Computed values

r2SCAN+rVV10 run on calcium yttrium gold telluride (CaYAuTe3) (P21/m) finished: ΔE(VB1–VB2) = 0.34 eV
r2SCAN with HSE06 band edges run on Ga7AlP8 (F-43m), Ga on Al's site, in the growth that favours it most finished: defect formation energy with EF halfway between the VBM and CBM = -0.01 eV
hybrid DFT (HSE06) run on CuAu-I ordered As2GaIn, beryllium-for-gallium substitution adjacent to a silicon-for-gallium substitution, ordered alloy phase (remark: Be_Ga–Si_Ga(0) can rearrange into a lower defect; shallow levels aren't counted) finished: only stable charge state = 0 e
r2SCAN+rVV10 run on Ba2CaAu3Bi4 intermetallic (P-4m2) (remark: metallic, and in good metals electrons carry most of the heat) finished: bulk-to-shear modulus ratio = 2.78, vl = 2.87 km s⁻¹, sound velocity vT (shear mode) = 1.41 km s⁻¹, vm = 1.59 km s⁻¹, Debye temperature (ΘD) = 152 K, amorphous limit of the lattice thermal conductivity = 0.33 W m⁻¹ K⁻¹
r2SCAN+rVV10 run on calcium magnesium selenide (CaMgSe2) (R-3m) finished: net spin moment = 0.00 μB per atom
r2SCAN+rVV10 run on CeSb (cerium antimonide) (Fm-3m) finished: modulus of rigidity = 34.2 GPa, Young's modulus of elasticity = 84.3 GPa, ν = 0.23, mass density = 6.48 g cm⁻³, B = 52.3 GPa, elastic anisotropy (universal index) = 1.6 [experiment: bulk modulus = 71.5 GPa (powder, high-pressure X-ray diffraction)]
r2SCAN with HSE06 band edges run on largely disordered AuTi gate on amorphous ZrO2, with 2 interfacial O atoms per nm² (remark: a learned potential made the glass; doubtful) finished: Schottky barrier height for holes = 3.998 eV
DFT (r2SCAN) run on Ca4Ga2Sn5 intermetallic (P2/m) finished: L* value = 86, a* value = 0.00, b* (CIELAB color) = 2, colour coordinate C* (CIELAB) = 2